Simulation summary

Crystal & Symmetry & System & Functional & Remark & Result & measured \\
\hline
Ta2N & P63/mmc & - & PBEsol & - & softest optical mode frequency at q = 0 (negative if unstable) 38.26 cm⁻¹ & - \\
SrH2 & P63/mmc & - & r2SCAN & - & G-modulus 26.7 GPa; Young's modulus (Y) 65.8 GPa; Poisson ratio 0.23; ρ 3.58 g/cm3; bulk modulus of elasticity 38.3 GPa; universal elastic anisotropy (A_U) 0.65 & bulk modulus 42.4 GPa (extrapolated to zero pressure from above about 7 GPa, at room temperature, by x-ray diffraction under compression, on a powder); SrH2 (orthorhombic, Pnma): density 3.26 g/cm³ \\
MgV2O4 & Cm & - & r2SCAN+U & - & elastic modulus c44 62.8 GPa; elastic modulus c55 67.2 GPa; elastic modulus c66 68.1 GPa; elastic modulus c15 -22.2 GPa; elastic modulus c25 25.8 GPa; elastic modulus c35 -1.7 GPa & - \\
BaAgTeF & P4/nmm & - & HSE06 with spin-orbit coupling where it matters, at 300 K & - & valence-band DOS effective mass m_d* from HSE06 1.05 m_e & - \\
K2NaInAs2 & Ibam & negative charge carriers (e⁻) & HSE06+SOC & - & maximum PF/τ at room temperature 1.5 ×10¹⁰ W/(m K² s); maximum PF/τ at 600 K 8.7 ×10¹⁰ W/(m K² s); maximum PF/τ at 900 K 25 ×10¹⁰ W/(m K² s) & - \\
Pb2InNpBr8 & P2/m & - & r2SCAN+U & - & size of the spin moment per neptunium atom with spin-orbit interaction included 3.65 Bohr magnetons; total spin mag. moment incl. SO coupling 3.88 μB per formula unit & - \\
Ti3VSb2(PO4)6 & R3 & - & r2SCAN+U shifted to the HSE06 gap & - & ordinary index n_o at 589 nm (E ⊥ c) 1.75; c-axis refractive index at 589 nm 1.55 & - \\
CoGa2 & P4/mmm & (211) surface, non-spin-polarized & r2SCAN+rVV10 & - & surface formation energy 1.73 J/m2 & - \\
Cu2InGaS4 & I-42m & - & r2SCAN & - & pressure derivative of the highest mode frequency 7.0 cm-1/GPa; mode Grüneisen parameter γ(ω_max) 1.55; minimum mode Grüneisen parameter γ_min (ω ≥ 50 cm-1) -0.9; incompressibility 80 GPa & - \\
α-Ge & - & chromium at an interstitial site (Cr_i), Δμ at the growth limit of lowest defect ΔH_f & r2SCAN with HSE06 band edges & further charges may be stable & midgap formation energy 2.18 eV & - \\
NaVO2F2 & P21 & O vacancy, site 2a at 0.22 0.04 0.56 & HSE06 & further charges may be stable & double donor level (2+/+) above E_v 2.45 eV; double donor level (2+/+) below E_c 1.41 eV & - \\
chalcopyrite-type ZnSnSb2(110)/cubic CdSe(110) heterojunction & - & - & r2SCAN+rVV10 with HSE06 band edges & not checked against measurements & valence band offset (ZnSnSb2 relative to CdSe) 1.41 eV; conduction band offset (ZnSnSb2 relative to CdSe) 0.38 eV & - \\
InO & I4/mmm & holes & HSE06+SOC & - & absolute Seebeck coefficient S(T = 900 K) at doping level N = 1e+18 cm⁻³ 662 uV/K; absolute Seebeck coefficient S(T = 900 K) at doping level N = 1e+19 cm⁻³ 464 uV/K; absolute Seebeck coefficient S(T = 900 K) at doping level N = 1e+20 cm⁻³ 268 uV/K; absolute Seebeck coefficient S(T = 900 K) at doping level N = 1e+21 cm⁻³ 97 uV/K & - \\
Sr8Ge3N4 & Cc & - & r2SCAN+rVV10 shifted to the HSE06 gap & - & n(0) 3.03; high-frequency dielectric constant 9.20; RI at 589 nm 3.64; long-wavelength Δn 0.169; birefringence Δn at 589 nm 0.255; photon energy hν at the 1 per micron onset of direct absorption 1.10 eV & - \\
Hf7ZrO16 & P1 & F on O's site, site 1a at 0.19 0.55 0.4 & r2SCAN with HSE06 band edges & - & unpaired electron count at charge +1 0.00; unpaired electron count at charge 0 1; unpaired electron count at charge -1 0.00 & - \\
Rb2BeSiTe2Se2 & C2/c & - & r2SCAN+rVV10 & - & G-modulus 11 GPa; Young's modulus (Y) 29 GPa & - \\